DFT results

According to WC, L12 LaPd3 in Pm-3m has a density of electronic states g(E) within roughly 0.2 eV on either side of the Fermi level of 0.245 states/eV per atom and a Fermi-surface average of vF of 7.277 10⁵ m/s. At the r2SCAN+rVV10 level, LaTh2B2C3 in P2/m shows a net magnetization of 0.00 μB/atom. According to r2SCAN, Ti3Ga in I4/mmm has a mean atomic volume of 16.3 A^3/atom. As measured, Ti3Ga (P63/mmc) has a volume of 16.54 Å³/atom (diffraction). At the HSE06 level, TlIF4 in I4/mcm shows a calculated E_gap of 4.47 eV. According to r2SCAN, FeNiSi2 in P1 has a D_calc of 6.58 g cm⁻³, an energy relative to competing phases of 6 meV/atom, a cohesive energy of 5.05 eV per atom and a total DOS at the Fermi energy of 0.13 per eV per atom. At the HSE06 level, beta-Mg2Si shows a calculated E_gap of 0.59 eV. As measured, Mg2Si (Fm-3m) has a band gap of 0.77 eV (cubic). According to PBEsol, fluorite-type CoSi2 in Fm-3m (at 5 GPa) has a mean atomic volume of 12.2 A^3/atom. In the lab, CoSi2 (Fm-3m) at ambient pressure shows a volume of 12.87 Å³/atom (diffraction). According to PBEsol+D3(BJ), CaPb2P2 in P-3m1 (on the lattice of CaCd2P2) has a density of electronic states g(E) within roughly 0.2 eV on either side of the Fermi level of 0.315 states/eV per atom. According to PBEsol, SrMg2Bi2 in P-3m1 (remark: without LO-TO splitting) has a highest-frequency Γ mode without LO–TO splitting of 227 cm-1. At the PBEsol+DMFT at 600 K with a fixed double counting level, Ca2MnCo3Si4 in C222 (double counting: fixed, kelvin: 600) shows a share of the density of states projected onto magnetic ions at the poorer gap edge in dynamical mean-field theory (0 if there is no gap or a wide band sets it) of 0.0 %. According to r2SCAN, Co2FeO4 in Imma has a net magnetization of 0.29 μB/atom. Measurements on Co2FeO4 (spinel, Fd-3m) find a saturation moment per atom of 0.143 μB. According to PBE, HfWVC3 in P3m1 has a density of electronic states g(E) within roughly 0.2 eV on either side of the Fermi level of 0.455 states/eV per atom. At the r2SCAN level, Ca4Mg3Hg in Im-3m shows a mean atomic volume of 29.7 A^3/atom. According to HSE06, WSeS in P-3m1 has a calculated direct band gap of 2.17 eV. Measurements on WSeS (alloy, P63/mmc) find an optical gap of 1.77 eV (1 layer, micro-photoluminescence peak). According to r2SCAN+U, MnFeF4 in I41md has a net magnetization of 0.00 μB/atom. According to r2SCAN+rVV10, Zn2In2S5 in P63mc has a net magnetization of 0.00 μB/atom. At the r2SCAN level, CoZnAl2 in P42/mnm shows a formation enthalpy of -0.28 eV per atom. According to r2SCAN, BaTeS2 in P-421m has a D_calc of 4.94 g cm⁻³, an energy relative to competing phases of 10 meV/atom and a cohesive energy of 3.82 eV per atom. At the HSE06 in a strained film (on r2SCAN+rVV10's cells) level, NiTa2S5 in Cmcm shows a HSE06 bandgap shift ΔEg for +1% in-plane strain of 264 meV. At the r2SCAN level, GeSi2O6 in P21/c shows a fully quasi-harmonic mean linear thermal expansivity at T = 300 K computed with r2SCAN of 10.5 ppm/K and a percentage of the positive CTE contribution offset by negative-Grüneisen modes at 300 K (r2SCAN) of 1 %. At the PET-OMAD-S (machine-learned potential) level, ZnSiN2 in R3m shows a formation enthalpy of -0.63 eV per atom. At the PBE level, the (110) surface of TiTaRu2 in P4/mmm (8.7 Å thick) shows a calculated E_gap of 0.00 eV. At the Boltzmann equation in r2SCAN+rVV10 level, CaMg2As2 in P-3m1 (temperature: 300, grain: 50) shows a lattice thermal conductivity (κxx + κyy + κzz)/3 at 300 K (r2SCAN, BTE) of 7.42 W/m-K, a lattice thermal conductivity along the least conductive direction at 300 K (BTE, r2SCAN) of 6.48 W/m-K, a max-to-min anisotropy ratio of the phonon thermal conductivity at 300 K from r²SCAN BTE calculations of 1.22, a mean relative spectral width of the phonon modes at 300 K from Boltzmann transport theory at the r²SCAN level of 1.0 %, a coherence fraction κC/(κP + κC) at 300 K from r2SCAN BTE calculations of 1 % and a lattice thermal conductivity at 300 K for a grain size of 50 nm (dispersion-corrected r2SCAN) of 4.2 W/m-K. At the r2SCAN level, FeBeSi in Fdd2 shows a K0 of 218 GPa.